Cu2ZnSiO4 [C2/m] / HSEsol / calculated smallest direct gap: 3.093 eV
CaGa8 [I4/mmm] / r2SCAN / interband ε2 (0.5 eV): 163 / interband ε2 (0.75 eV): 105 / interband ε2 (1 eV): 81 / interband ε2 (1.25 eV): 83 / interband ε2 (1.5 eV): 75 / interband ε2 (2 eV): 37
2H-WSe2 [P63/mmc, no. 194], vacancy–vacancy complex (V_W–V_W) / HSE06 (remark: v_W–v_W(-3) may not be converged; shallow levels aren't counted) / lowest stable charge: -3 e
Mg2FeH6 [Fm-3m] / PET-OMat-S (machine-learned potential) / volume: 7 Å³/atom; vs lab value: volume 7.38 Å³/atom (diffraction)
RbYSSe [R3m, no. 160] / r2SCAN / formation energy: -2.1 eV/atom
BaRhSn3 [I4mm, no. 107] / r2SCAN / states at Fermi level with spin-orbit coupling: 0.38 per eV per atom
Ti3Mn2Ru [P4/mmm, no. 123] / r2SCAN / volume: 14 Å³/atom
ScPtB4 [Pbam, no. 55] / r2SCAN / states at the Fermi level per eV per atom of its element (Sc 3d): 0.58 / states at the Fermi level per eV per atom of its element (Pt 5d): 0.41 / states at the Fermi level per eV per atom of its element (B 2p): 0.15
SrRuO3 [Cm, no. 8], (100) slab, 2 O termination above Ru, from the bulk band edges / HSE06 / surface ionization energy: 5.5 eV
ZrRu3C [Pm-3m, no. 221], neutral Ru vacancy, Ru-rich growth conditions / r2SCAN / unrelaxed formation energy: 2.15 eV / change of net moment: 0.0 μB
Cs2UO4 [I4/mmm, no. 139], T = 300 K / r2SCAN / median speed (heat carriers along the best direction): 1.8 km/s / median lifetime (heat carriers along the best direction): 6.9 ps
YPd2 [P6/mmm, no. 191] / r2SCAN / permittivity at 633 nm (ε1): 8.5 / permittivity at 633 nm (ε2): 23
Sr3Ga4Al7 [C2/m, no. 12] / r2SCAN / states at the Fermi level per eV per atom of its element (Sr 4d): 0.31 / states at the Fermi level per eV per atom of its element (Ga 4s): 0.036 / states at the Fermi level per eV per atom of its element (Ga 4p): 0.21 / states at the Fermi level per eV per atom of its element (Al 3p): 0.19
KNaReH9 [Pnma, no. 62] / r2SCAN / electronic permittivity: 2.87 / ionic permittivity: 4.02 / refractive index: 1.70 / birefringence: 0.009 / reflectance below the gap: 0.067 / electronic polarisability: 11.4 Å³ per formula unit
Ga2TeSe2 [I41md, no. 109], F-on-Te substitution / HSE06 / transition level above valence band (+1/0): 1.23 eV / transition level below conduction band (+1/0): 1.29 eV / transition level above valence band (0/-1): 1.34 eV / transition level below conduction band (0/-1): 1.18 eV
alpha-Al2O3, Si–O complex (Si_Al–O_i) / HSE06 / metastable transition level above valence band (+1/0): 4.36 eV / metastable transition level below conduction band (+1/0): 3.74 eV / metastable transition level above valence band (0/-1): 3.49 eV / metastable transition level below conduction band (0/-1): 4.62 eV / metastable transition level above valence band (-1/-2): 7.37 eV / metastable transition level below conduction band (-1/-2): 0.74 eV
CuRh3O6 [Cmmm, no. 65] / r2SCAN / formation energy: -0.8 eV/atom
CdZn4O5 [I-4m2, no. 119] / r2SCAN (remark: signs depend on the cell's orientation) / Pockels coefficient (r13): -5.85 pm/V / Pockels coefficient (r51): -5.09 pm/V
CaCoRuP2 [I-4m2, no. 119] / r2SCAN / mean Bader basin volume (Ca): 13.3 Å³ / mean Bader basin volume (Co): 11.9 Å³ / mean Bader basin volume (Ru): 16.5 Å³ / mean Bader basin volume (P): 19.1 Å³
MnCo3Ga2 [Cmmm, no. 65] / PBEsol / net magnetic moment: 0.7 μB/atom
CuSn2Sb [R-3m] / PET-OMat-S (machine-learned potential) / shear modulus (Hill average): 16.35 GPa / Young's modulus (Hill average): 44.70 GPa / elastic constant C11: 83.65 GPa / elastic constant C12: 43.89 GPa / elastic constant C13: 45.28 GPa / elastic constant C33: 69.98 GPa
K2YbMgBi2 [P-4m2, no. 115] / r²SCAN+rVV10 shifted to the HSE06 gap / refractive index at long wavelengths: 2.78 / electronic permittivity: 7.73 / refractive index at 589 nm: 2.62 / birefringence at long wavelengths: 0.144 / birefringence at 589 nm: 0.047 / onset of direct absorption at 1 per μm: 1.43 eV
La2Ir4ZnGa3 [P-4m2, no. 115] / r2SCAN / mean Bader basin volume (La): 20.5 Å³ / mean Bader basin volume (Ir): 23.5 Å³ / mean Bader basin volume (Zn): 13.4 Å³ / mean Bader basin volume (Ga): 13.3 Å³
ScSn [Pnma] / r2SCAN / unscreened plasma energy of free electrons: 3.36 eV / least unscreened plasma energy over polarisations: 1.92 eV / lowest plasmon: 14.26 eV / sunlight absorbed by an opaque piece: 50 % / daylight through a 10 nm film: 28 % / width of hyperbolic range: 0.09 eV